DFT results

| crystal | symmetry | case | theory | result | experiment |
|---|---|---|---|---|---|
| Pd2AuAgSn | P3m1 | - | DFT (r2SCAN) | density of states within about 0.2 eV of the Fermi level 0.392 states/eV per atom; Drude plasma energy (mean over directions) 6.296 eV; Drude plasma energy (in the basal plane) 6.735 eV; Drude plasma energy (along c) 5.310 eV; resistivity times mean free path, ρλ (mean over directions) 11.11 10⁻¹⁶ Ω m²; resistivity times mean free path, ρλ (in the basal plane) 9.980 10⁻¹⁶ Ω m² | - |
| hexagonal Be | P63/mmc | - | DFT (r2SCAN) | density of states within about 0.2 eV of the Fermi level 0.052 states/eV per atom; Drude plasma energy (mean over directions) 5.952 eV; Drude plasma energy (in the basal plane) 6.396 eV; Drude plasma energy (along c) 4.943 eV; resistivity times mean free path, ρλ (mean over directions) 18.78 10⁻¹⁶ Ω m²; resistivity times mean free path, ρλ (in the basal plane) 16.65 10⁻¹⁶ Ω m² | - |
| MoP | P-6m2 | - | DFT (r2SCAN) | density of states within about 0.2 eV of the Fermi level 0.372 states/eV per atom; mean Fermi velocity 6.395 10⁵ m/s | - |
| bcc Rb | - | under 3 GPa pressure | AM05 | density of states within about 0.2 eV of the Fermi level 0.912 states/eV per atom; mean Fermi velocity 6.119 10⁵ m/s; Drude plasma energy (mean over directions) 4.135 eV; resistivity times mean free path, ρλ (mean over directions) 18.30 10⁻¹⁶ Ω m² | Rb (Im-3m) at ambient pressure: plasma energy = 3.65 eV (from optical plasma edge, core polarisation neglected) |
| B2 RuGa | Pm-3m | under 1.5 GPa pressure | DFT-LDA | density of states within about 0.2 eV of the Fermi level 0.861 states/eV per atom; mean Fermi velocity 4.942 10⁵ m/s; Drude plasma energy (mean over directions) 7.714 eV; resistivity times mean free path, ρλ (mean over directions) 5.603 10⁻¹⁶ Ω m² | - |
| breithauptite (NiSb) | - | - | DFT (PBEsol) | density of states within about 0.2 eV of the Fermi level 0.509 states/eV per atom; mean Fermi velocity 6.133 10⁵ m/s; shear modulus (Hill average) 56.18 GPa; Young's modulus (Hill average) 147.2 GPa; elastic constant C11 195.5 GPa; elastic constant C12 105.0 GPa | - |
| PdPtCo2O4 | C2/m | -2% biaxial strain in the (010) plane | DFT-LDA | density of states within about 0.2 eV of the Fermi level 0.140 states/eV per atom; mean in-plane stress, positive in tension -12.29 GPa | - |
| Pt | Fm-3m | at 3 GPa | DFT (r2SCAN) | density of states within about 0.2 eV of the Fermi level 1.733 states/eV per atom; mean Fermi velocity 4.386 10⁵ m/s; Drude plasma energy (mean over directions) 8.951 eV; resistivity times mean free path, ρλ (mean over directions) 3.572 10⁻¹⁶ Ω m² | Pt (Fm-3m) at ambient pressure: plasma energy = 6.6 eV (300 K, infrared Drude fit) |
| hexagonal BaTaS3 | P63/mmc | (10-10) facet, d_slab = 17.6 Å | DFT (PBEsol) | density of states within about 0.2 eV of the Fermi level 0.302 states/eV per atom | - |
| WC-type NbN | P-6m2 | under 4.5 GPa pressure | AM05 | density of states within about 0.2 eV of the Fermi level 0.119 states/eV per atom; Drude plasma energy (mean over directions) 1.725 eV; Drude plasma energy (in the basal plane) 1.843 eV; resistivity times mean free path, ρλ (mean over directions) 54.22 10⁻¹⁶ Ω m²; resistivity times mean free path, ρλ (in the basal plane) 48.51 10⁻¹⁶ Ω m²; resistivity times mean free path, ρλ (along c) 70.92 10⁻¹⁶ Ω m² | NbN (Fm-3m): plasma energy = 7.17 eV (film, 295 K, Drude-Lorentz fit to published optical spectra) |
| TaTiC2 | P-4m2 | on the lattice of TaSiC2 | DFT (PBE) | density of states within about 0.2 eV of the Fermi level 0.345 states/eV per atom; mean Fermi velocity 5.533 10⁵ m/s | - |
| tetragonal B3N2Sb | I-4m2 | - | DFT (PBE) | density of states within about 0.2 eV of the Fermi level 0.212 states/eV per atom | - |
| orthorhombic Pb2TiRuO6 | Pmm2 | with the lattice vectors of Ba2TiRuO6 | DFT (PBEsol) | density of states within about 0.2 eV of the Fermi level 0.382 states/eV per atom | - |
| rock-salt LaS | Fm-3m | +3% biaxial strain parallel to (001), zero out-of-plane strain | PBE+D3(BJ) | density of states within about 0.2 eV of the Fermi level 0.616 states/eV per atom; mean Fermi velocity 6.465 10⁵ m/s; energy relative to the unstrained cell 28.85 meV/atom; mean in-plane stress, positive in tension 5.909 GPa | - |
| trigonal Pd2CuAu | P3m1 | - | WC | density of states within about 0.2 eV of the Fermi level 0.753 states/eV per atom; mean Fermi velocity 4.226 10⁵ m/s | - |
| hexagonal PdBi | P63/mmc | - | DFT (PBEsol) | density of states within about 0.2 eV of the Fermi level 0.480 states/eV per atom; mean Fermi velocity 8.286 10⁵ m/s; shear modulus (Hill average) 26.07 GPa; Young's modulus (Hill average) 72.27 GPa; elastic constant C11 129.8 GPa; elastic constant C12 96.09 GPa | - |
| TaTiSi2 | Cmmm | - | PW91 | density of states within about 0.2 eV of the Fermi level 0.533 states/eV per atom | - |
| W2Nb | P-3m1 | on the lattice of W2Mo | DFT (PBE) | density of states within about 0.2 eV of the Fermi level 0.435 states/eV per atom; mean Fermi velocity 8.320 10⁵ m/s | - |
| cubic AuY | Pm-3m | with the lattice vectors of MgY | AM05 | density of states within about 0.2 eV of the Fermi level 0.642 states/eV per atom; mean Fermi velocity 5.724 10⁵ m/s; Drude plasma energy (mean over directions) 4.807 eV; resistivity times mean free path, ρλ (mean over directions) 13.72 10⁻¹⁶ Ω m² | - |
| bcc Nb | - | - | LAK | density of states within about 0.2 eV of the Fermi level 1.526 states/eV per atom; mean Fermi velocity 5.432 10⁵ m/s | - |
| diamond cubic Sn | - | - | DFT (PBE) | density of states within about 0.2 eV of the Fermi level 0.072 states/eV per atom | - |
| orthorhombic PtAg3 | Pmmm | - | DFT-LDA | density of states within about 0.2 eV of the Fermi level 0.339 states/eV per atom; mean Fermi velocity 7.945 10⁵ m/s; Drude plasma energy (mean over directions) 6.566 eV; resistivity times mean free path, ρλ (mean over directions) 10.61 10⁻¹⁶ Ω m² | - |
| YAgSn | P63mc | - | PBEsol+SOC | density of states within about 0.2 eV of the Fermi level 0.169 states/eV per atom | - |
| rhombohedral Ti3Mo2N5 | R-3m | - | SCAN | density of states within about 0.2 eV of the Fermi level 0.470 states/eV per atom | - |
| Pb3CGe2 | P3m1 | - | r²SCAN+SOC | density of states within about 0.2 eV of the Fermi level 0.192 states/eV per atom | - |
| Nb2AlC | P63/mmc | on the lattice of Nb2SC | DFT (r2SCAN) | density of states within about 0.2 eV of the Fermi level 0.338 states/eV per atom | - |
| tetragonal MoAl2 | P4/mmm | - | DFT (PBEsol) | density of states within about 0.2 eV of the Fermi level 0.492 states/eV per atom; mean Fermi velocity 4.284 10⁵ m/s; Drude plasma energy (mean over directions) 3.858 eV; Drude plasma energy (in the basal plane) 3.957 eV; Drude plasma energy (along c) 3.651 eV; resistivity times mean free path, ρλ (mean over directions) 15.44 10⁻¹⁶ Ω m² | - |
| cubic TiNi2Pt | Fm-3m | - | DFT-LDA | density of states within about 0.2 eV of the Fermi level 0.705 states/eV per atom; mean Fermi velocity 2.709 10⁵ m/s | - |
| W2RhAl5 | P4/mmm | - | revPBE+SOC | density of states within about 0.2 eV of the Fermi level 0.659 states/eV per atom | - |
| L21 TiCu2Al | - | - | DFT (r2SCAN) | density of states within about 0.2 eV of the Fermi level 0.406 states/eV per atom; mean Fermi velocity 5.211 10⁵ m/s | - |
| CoO2 | - | free-standing 2D crystal, bilayer, 0° twist, O atop O | DFT-LDA | density of states within about 0.2 eV of the Fermi level 0.873 states/eV per atom; spin polarisation near the Fermi level -51.00 %; largest spin moment on one atom 0.616 μB | - |
| Ga2PSb | P3m1 | - | WC | density of states within about 0.2 eV of the Fermi level 0.058 states/eV per atom | - |